Computed values

At the r2SCAN+rVV10 level, amorphous Si93Zr7 oxynitride with 76% N (remark: a learned potential made the glass) shows a specific heat capacity in the harmonic approximation at 100 K of 0.171 kJ/(kg K), a specific heat capacity in the harmonic approximation at 150 K of 0.311 kJ/(kg K), a specific heat capacity in the harmonic approximation at 200 K of 0.441 kJ/(kg K), a specific heat capacity in the harmonic approximation at 250 K of 0.554 kJ/(kg K), a specific heat capacity in the harmonic approximation at 300 K of 0.650 kJ/(kg K) and a specific heat capacity in the harmonic approximation at 400 K of 0.793 kJ/(kg K).
At the r2SCAN with HSE06 band edges level, a Ge atom occupying a P lattice site (Ge_{P}) in HgP2 (space group No. 96) (Wyckoff position 8b at (0.19, 0.71, 0.43)) shows a PL FWHM (300 K, electron capture, initial charge 0) of 0.22 eV.
According to r2SCAN, Pt3NiW2 (space group No. 59) has a B_0 of 303 GPa.
According to r2SCAN+rVV10, alpha-bismuth(I) bromide has a phonon free energy F_ph(50 K) of 13 meV per atom, a phonon free energy F_ph(100 K) of 3 meV per atom, a phonon free energy F_ph(200 K) of -32 meV per atom, a phonon free energy F_ph(298 K) of -79 meV per atom, a phonon free energy F_ph(600 K) of -269 meV per atom and a phonon free energy F_ph(1000 K) of -581 meV per atom.
According to r2SCAN, RuCoLaB2 (space group No. 119) has a B_0 of 132 GPa.
At the HSE06 level, the (010) surface of InTeS (space group P21/c) (ending in half a plane of S over InTe, from the bulk band edges) shows a valence band maximum below the vacuum level of 5.17 eV.
At the r2SCAN level, TiNiGa (space group P63/mmc) (remark: metallic, and in good metals electrons carry most of the heat) shows a Pugh's ratio B/G of 2.11, a longitudinal sound velocity v_L of 5.93 km/s, a shear-wave speed c_s of 3.19 km/s, a v_m of 3.56 km/s, a Debye temperature T_D of 445 K and an amorphous limit of the lattice thermal conductivity of 1.2 W/(m K).
At the r2SCAN+U level, FeTlNa2F6 (space group No. 146) shows a net magnetic moment μ of 0.00 μB/atom.
According to r2SCAN+rVV10 with HSE06 band edges, NbP (103) on top of Sb2S3 (101) (remark: this method failed a lab check: a barrier's change between two metals on one substrate) has a barrier height Φ_Bn of 0.534 eV and a barrier height Φ_Bp of 1.25 eV.
According to r2SCAN, CdRuSr2O6 (space group No. 12) has a Sr–neighbour distance averaged over the 5 closest atoms of 2.552 Å.
At the r2SCAN level, Zn2SeS (space group R3m) shows a G-modulus of 32.6 GPa, a Young's modulus E of 84.9 GPa, a ν of 0.30, a volumetric mass density of 4.75 g/cm3, a bulk modulus of 71.1 GPa and a universal elastic anisotropy (A_U) of 0.85.
At the HSE06 + spin-orbit coupling level, holes in SnNaP (space group No. 186) shows a thermopower S with 1e+18 carriers/cm³ at 600 K of 628 uV/K, a thermopower S with 1e+19 carriers/cm³ at 600 K of 430 uV/K, a thermopower S with 1e+20 carriers/cm³ at 600 K of 232 uV/K and a thermopower S with 1e+21 carriers/cm³ at 600 K of 60 uV/K.
According to r2SCAN, Sc4AsTe3 (space group I4/mmm) has a V/N of 24.4 Å^3/atom.
At the r2SCAN+rVV10 with HSE06 band edges level, CuInSe2 (110) covered by CuAlTe2 (110) shows a hole barrier from the film into the substrate of 0.26 eV.
At the r2SCAN+rVV10 level, AgMg (110) on ZrO2 (210) (polar orthorhombic hafnia structure) (remark: this method failed a lab check: a work of adhesion's change between two substrates) shows an ideal work of separation of 1.37 J/m2, an interfacial work of adhesion (bounded above by 2γ of the metal) of 1.37 J/m2 and a θ_c of 75.0 °.
At the r2SCAN+rVV10 level, SrGeTe3 (space group No. 14) shows a m_e* of 0.55 m0.
According to r2SCAN+rVV10 shifted to the HSE06 gap, BiCu2Cs4As (space group No. 38) has a static refractive index n(0) of 2.63, an electronic dielectric constant of 6.93, a n(589 nm) of 3.44, a long-wavelength Δn of 0.342, a birefringence (λ = 589 nm) of 1.003 and a direct absorption onset at α = 1 μm⁻¹ of 1.83 eV.
According to PBEsol + spin-orbit coupling, PdHfAs (space group No. 189) has a temperature coefficient of resistance (TCR) at 300 K of 0.35 % per K, a specific electrical resistance at 77 K of 19 micro-ohm cm, a 8 nm wire resistivity at 300 K along the best of three axes of 93 micro-ohm cm, a 300 K current-weighted mean free path of conduction electrons of 2.5 nm, a Drude relaxation time at 300 K of 6.9 fs and an electronic thermal conductivity from the Wiedemann–Franz law at 300 K of 7.6 W/(m K).
According to r2SCAN with HSE06 band edges, interstitial Mg (Mg_{i}) in MgMoO4·H2O (space group No. 2) (in the growth regime where the defect forms most readily) (remark: further charges may be stable) has an E_f(q = +2, E_F = E_VBM) of -4.10 eV, an E_f(q = +1, E_F = E_VBM) of -0.06 eV and an E_f(q = 0, E_F = E_VBM) of 4.69 eV.
According to r2SCAN, GaPt5Mn (space group No. 123) has a partial DOS of Mn 3d states at E_F per eV and Mn atom of 0.31, a partial DOS of Pt 5d states at E_F per eV and Pt atom of 0.72, a partial DOS of Ga 4s states at E_F per eV and Ga atom of 0.051 and a partial DOS of Ga 4p states at E_F per eV and Ga atom of 0.25.
According to HSE06, a Si atom occupying an Al lattice site (Si_{Al}) in Al3AgAs2Se2 (space group No. 115) (Wyckoff 1d, x = 0, y = 0, z = 0.5) (remark: further charges may be stable) has an ε(−1/+1) − E_v of 1.99 eV and an E_c − ε(−1/+1) of 0.08 eV.
As measured, Li2O2 (P63/mmc) has a highest zone-centre phonon of 790 cm⁻¹ (powder, Raman). According to harmonic phonons in HSE06 (as a correction to r2SCAN's), Li2O2 (dilithium peroxide) (space group No. 12) (element: Li) has a minimum Γ-point optical mode frequency with the HSE06 hybrid functional (imaginary modes negative) of 225 1/cm, a HSE06 hybrid-functional frequency of the top Gamma-point mode excluding the LO shift of 947 1/cm, a HSE06 frequency of the lowest cell-doubling zone-boundary mode (imaginary modes shown as negative) of 111 1/cm, a wavenumber of the largest imaginary mode at the HSE06 level (written as negative, 0 if absent) of 0 1/cm, a phonon ω_max (HSE06) of 947 1/cm and an average vibrational frequency calculated with the HSE06 hybrid functional of 414 1/cm.
According to r2SCAN, SnPd2Y2 (space group No. 127) has a V/N of 21.9 Å^3/atom.
At the r2SCAN level, La2Ag5Al5 (space group Pmmm) shows an elastic stiffness constant C11 of 176 GPa, an elastic stiffness constant C12 of 53.5 GPa, an elastic stiffness constant C13 of 62.3 GPa, an elastic stiffness constant C22 of 155 GPa, an elastic stiffness constant C23 of 57.7 GPa and an elastic stiffness constant C33 of 147 GPa.